Simulation summary

crystal	symmetry	case	theory	remark	result	observed
Na4PaF10	P4/m	-	r²SCAN shifted to the HSE06 gap	-	refractive index for 589 nm light polarised normal to the c axis 1.46; refractive index along the c axis at 589 nm 1.60	-
Mg1 Ru3 Ta8	P4/mmm, tetragonal	-	DFT-LDA	-	D(E) averaged from about 0.4 eV below to about 0.4 eV above EF 0.854 states/eV per atom	-
C26H26Br2O2P2	P-1, triclinic	-	r²SCAN + SOC	-	spin-splitting energy ΔE (VB) 0.00 meV; spin-splitting parameter α of the valence band 0.00 eV Å; spin splitting of the conduction band 0.00 meV; spin-splitting strength α in the conduction band 0.00 eV Å	-
Mg1 O4 Sn3	P4mm, tetragonal	-	rev-vdW-DF2	-	electron effective mass 0.49 mₑ	-
Pd3 Y4	I-43d, cubic	(310) slab	r2SCAN meta-GGA	-	specific surface energy 1.10 J/m2	-
Mo2 O4 Zn1	P1, triclinic	-	r²SCAN+U	-	electron DOS effective mass 0.47 mₑ; conduction band effective density of states Nc at 300 K 8.1e+18 per cm³; energy offset of the next same-spin conduction band 0.45 eV; mh* 22 mₑ; hole density-of-states effective mass 12 mₑ; NV (300 K) 1e+21 per cm³	-
MoW2N6	C222	at 0.5 GPa	r2SCAN meta-GGA	without LO-TO splitting	top zone-centre optical mode 1195 1/cm	-
Co1 In2	I4/mcm, tetragonal	-	PBEsol+DMFT	-	largest persistent d-electron local moment in the paramagnet 0.231 μ_B; highest instantaneous on-site magnetic moment of the d electrons 1.401 μ_B; quasi-particle mass in units of the bare band mass 1.401	-
Co3 Cr2 Ta6 V1	Immm, orthorhombic	-	r2SCAN meta-GGA	doubtful	average bond length from V to its 8 closest atoms 2.682 Å	-
C2H8CuMoN2O4	P21/c	-	r²SCAN+rVV10	-	hole mass along the b-axis 24 mₑ; m* of holes at 6° from the a-axis 35 mₑ	-
Cs2 F6 Li1 Tl1	Fm-3m, cubic	-	r²SCAN shifted to the HSE06 gap	-	photon energy at which the direct absorption coefficient reaches 10 μm⁻¹ 5.97 eV; α at 589 nm (direct transitions only) 0.00 per μm; η_max of an ideal 0.5 μm thick solar cell (direct transitions only) 0.0 %	-
C1 Ga2 La1 Ru2	P4/mmm, tetragonal	-	r2SCAN meta-GGA	-	average volume per atom 16.1 Å3/atom	-
Ce1 Rh2 Si2	I4/mmm, tetragonal	-	r2SCAN meta-GGA	-	modulus of rigidity 93.0 GPa; Young modulus 228 GPa; Poisson's ratio 0.22; calculated density 7.91 g cm⁻³; B 137 GPa; universal anisotropy index (5G_V/GR + KV/KR − 6) 0.33	bulk modulus = 139 GPa (295 K, X-ray powder diffraction to 13 GPa)
CaPdPtIn	F-43m	-	r2SCAN meta-GGA	-	plasma energy 6.35 eV; r.m.s. Fermi speed 8.21 ×10⁵ m/s; bulk resistivity × electron mean free path 10.3 ×10⁻¹⁶ Ω m²	-
C12H32Cl2CuN4O8	P-1, triclinic	-	HSE06 hybrid DFT	-	maximum absolute local magnetic moment on Cu (atomic-sphere integration) 0.65 μ_B	-
cubic CdSe(110)/CuInTe2(110) heterojunction	-	-	HSE06 hybrid DFT	-	VBO (film − the substrate) -1.16 eV	-
B1 K3 P2	C2/c, monoclinic	(110) slab, KP-terminated, with K beneath, from the bulk band edges	r²SCAN+rVV10	-	surface electron affinity χ 1.17 eV	-
Ag1 Cl5 K4	R-3m, rhombohedral	-	HSE06 hybrid DFT	-	min. optical phonon freq. at Γ (imag. as negative) 32.91 1/cm	-
Mn1 Pt2 Sc1	P4/mmm, tetragonal	-	r2SCAN meta-GGA	-	average volume per atom 15.9 Å3/atom	-
In1 O6 Sr2 Ta1	C2/m, monoclinic	Sn-for-In substitution	DD-RSH-CAM	-	transition level ε(+/−) measured from the VBM 5.49 eV; transition level ε(+/−) measured down from the CBM 1.61 eV	-
BaAg7F12	Im-3	-	r2SCAN meta-GGA	-	logarithmic volume derivative of the magnetic moment 0.11; B 78.1 GPa	-
Ca3 Ce2 P6 Th1	C2/m, monoclinic	-	r²SCAN+rVV10	-	electron effective mass 27.00 mₑ	-
P-4m2 InGaAs2(100) [zincblende (110)] on I-42d CuGaTe2(110)	-	-	r²SCAN+rVV10 with HSE06 band edges	not checked against measurements	VBO (film − the substrate) -0.13 eV; CBO (film − the substrate) -0.77 eV	-
Cu2 Ga1 In1 Se4	I-4, tetragonal	(102) slab, Se-terminated, with Cu2InGaSe2 beneath	r2SCAN meta-GGA	-	average surface formation energy 0.46 J/m2; isotropic part of the mean tensile surface stress 0.4 N/m	-
Cu1 F6 Sr2	Cmce, orthorhombic	-	HSE06 hybrid DFT	-	optical permittivity ε_opt 2.17; refractive index 1.47; double refraction 0.016; reflectivity below the band gap 0.037; electronic polarisability 9.01 Å³ per formula unit	-
GeSi11C12	P3m1	(11-20) surface	r²SCAN+rVV10	-	semilocal electron affinity χ = E_vac − EC 3.45 eV; surface IE (semilocal DFT) 5.96 eV	-
C10H5ClO3	P-1	-	r²SCAN+rVV10	-	heat of formation -0.23 eV atom⁻¹	-
Br5 Cs2 Li1 Sn1	Cmc2_1, orthorhombic	-	r²SCAN+rVV10	-	computed direct band gap with SOC 2.82 eV	-
Cl6 Na1 Tl1 U1	P-31c, trigonal	-	r²SCAN+U	-	saturation magnetisation μ_0M_s 0.079 T	-
ZrNi5Pt6	Cmmm	-	r²SCAN + SOC	-	magnetocrystalline anisotropy constant 2.92 MJ/m³; magnetocrystalline energy 0.61 meV per magnetic atom; μ₀H_K 20 T; magnetic hardness parameter κ 5.28; upper limit of the energy product 26 kJ/m³; magnetization due to electron spin 0.36 T	-
a-Al0.75Sr0.15La0.1OxNy (N/(N+O) = 0.36)	-	-	r²SCAN+rVV10	a learned potential made the glass; this method failed its lab check; its conductivities tend to be low	κAF at 300 K 0.948 W m-1 K-1; thermal diffusivity coefficient at 300 K 0.436 mm²/s	-
Co1 P1 Sb1	P2_1/c, monoclinic	hole-type charge carriers	r²SCAN + SOC	The undoped crystal's own electrons and holes change the coefficient by 10 μV/K or more up to 10¹⁸ per cm³ at 300 K, up to 10¹⁹ at 600 K and up to 10²⁰ at 900 K, and the second set's often at heavier doping and lower temperature too. Those values hang on the gap, and on giving electrons and holes the same relaxation time. r2SCAN usually makes a gap too narrow. HSE06 gives these bands a gap of 0.28 eV	(S²σ/τ)_max at T = 300 K 7.7 ×10¹⁰ W/(m K² s); (S²σ/τ)_max at T = 600 K 26 ×10¹⁰ W/(m K² s); (S²σ/τ)_max at T = 900 K 52 ×10¹⁰ W/(m K² s)	-